Experimental results

| compound | unit cell volume [Å³], lab-measured |
|---|---|
| CeSb (Fm-3m, 8 atoms per cell, X-ray powder diffraction) | 264.9 |
| SmVO4 (zircon-type tetragonal, I41/amd, Z = 4, powder XRD) | 336.6 |
| Co2AsHO5 (Pnnm, 36 atoms per cell, 293 K, diffraction) | 427.8 |
| TiSe2 (P-3m1, Z = 1, powder X-ray diffraction) | 65.2 |
| KNaH6PtC4N4O3 (Cc, Z = 4, diffraction) | 1054 |
| BiCuOS (tetragonal ZrSiCuAs type, P4/nmm, Z = 2, powder, literature experiment) | 128.1 |
| Cs2SiSe4 (C2/m, Z = 4, 298 K, diffraction) | 983.5 |
| Zr2Si (CuAl2 type (C16), I4/mcm, 12 atoms per cell, X-ray diffraction) | 231.5 |
| Sn2Co3S2 (R-3m, hexagonal axes, 21 atoms per cell, 298 K, neutron powder diffraction) | 328 |
| TiCr2 (P63/mmc, Z = 4, powder XRD) | 169 |
| Ti2N (I41/amd, Z = 4, powder neutron diffraction) | 151.3 |
| Na2S2O5 (P21/c, Z = 8, 153 K, diffraction) | 1059 |